r2SCAN predicts that MgMn4S6 (P-1) has a magnetic moment of 0.0 μB per atom.

r2SCAN predicts that CoRu6In (P4/mmm) (remark: the magnetic order is undecided) has a magnetic moment of 0.3 μB per atom.

r2SCAN gives Sr2Ag2RuO6 (C2/m) a magnetic moment of 0.2 μB per atom.

r2SCAN gives BiSc2O2 (I4/mmm) a magnetic moment of 0.0 μB per atom.

r2SCAN gives Fe2Au6Li (C2/m) a magnetic moment of 0.8 μB per atom.

PBE0 predicts that MnBeZn2O4 (I-42m) (on the lattice of MgBeZn2O4) has a magnetic moment of 0.6 μB per atom.

r2SCAN predicts that ordered Hf2.5Zr0.5Fe2 (P4/mmm) has a magnetic moment of 0.0 μB per atom.

r2SCANh gives Mg3NiO4 (Pm-3m) a magnetic moment of 0.0 μB per atom.

r2SCAN+rVV10 predicts that Ba2Cu2UTe5 (C2/m) has a magnetic moment of 0.0 μB per atom.

r2SCAN gives Zr2Fe8Si3Ge (Amm2) a magnetic moment of 1.3 μB per atom.

r2SCAN gives MnPdCu2 (P4/mmm) a magnetic moment of 1.2 μB per atom.

r2SCAN gives CrRh3Ir12 (P4/mmm) a magnetic moment of 0.0 μB per atom.

r2SCAN gives Li4CuGa3 (R3m) a magnetic moment of 0.0 μB per atom.

r2SCAN gives ZrFeAs (Pnma) a magnetic moment of 0.0 μB per atom.

r2SCAN gives FeCo2Ge (P4/mmm) ((001) in-plane biaxial strain of +1.6%) a magnetic moment of 1.5 μB per atom. Experimentally, unstrained FeCo2Ge (Fm-3m) has a saturation moment per atom of 1.427 μB (polycrystal, 1.8 K, VSM).

r2SCAN predicts that CePaCo2P2 (P-3m1) has a magnetic moment of 0.0 μB per atom.

r2SCAN+rVV10 gives Nb3WSe2S6 (Imm2) a magnetic moment of 0.2 μB per atom.

r2SCAN gives TbFeAl (Amm2) (remark: 4f moments left out) a magnetic moment of 0.2 μB per atom. Measurements on TbFeAl (MgZn2 type, P63/mmc) find a saturation moment per atom of 2.15 μB.

r2SCAN gives Fe4Ge (I4/m) (spin spiral, turn angle 120°) a magnetic moment of 0.0 μB per atom.

r2SCAN predicts that Sr2Ir2Zn (Immm) has a magnetic moment of 0.1 μB per atom.

r2SCAN gives CaMg2MnH8 (P-3m1) a magnetic moment of 0.0 μB per atom.

r2SCAN predicts that hexagonal barium cobaltate (remark: the magnetic order is undecided) has a magnetic moment of 0.2 μB per atom.

HSEsol gives pyrite-type nickel disulphide (Pa-3) (remark: in its own antiferromagnetic order) a magnetic moment of 0.0 μB per atom.

r2SCAN predicts that Ti6CuSb2 (P-62m) has a magnetic moment of 0.0 μB per atom.

r2SCAN+U+rVV10 predicts that Pr2CuFeO6 (P21/c) (remark: 4f moments left out) has a magnetic moment of 0.3 μB per atom.

r2SCAN+U gives Cs2VF6 (Cmcm) a magnetic moment of 0.1 μB per atom.

PBEsol+SOC predicts that NpOSe (P4/nmm) has a magnetic moment of 0.9 μB per atom.

r2SCAN gives Ca2VPt7P3 (I-4m2) a magnetic moment of 0.0 μB per atom.

r2SCAN+rVV10 gives Se (R-3) a magnetic moment of 0.0 μB per atom.

WC predicts that MnIr2Sn (Fm-3m) has a magnetic moment of 1.2 μB per atom.

r2SCAN+rVV10 gives KGdHgTe3 (Cmcm) a magnetic moment of 0.0 μB per atom.

PBEsol+SOC gives LiMn3C (Pm-3m) a magnetic moment of 1.2 μB per atom.